orthorhombic chromium vanadate, start: r²SCAN by G₀W₀@r2SCAN => r2SCAN+G0W0 band gap 3.33 eV, minimum direct quasiparticle gap within a single spin channel (G_0W_0, r²SCAN starting point) 3.51 eV, spin splitting of the conduction band edge (r2SCAN+G0W0) 0.00 eV, spin splitting ΔE_VBM (G₀W₀/r²SCAN) 0.00 eV; vs experiment: band gap = 2.62 eV (orthorhombic CrVO4-type (phase III), powder, 300 K, optical absorption)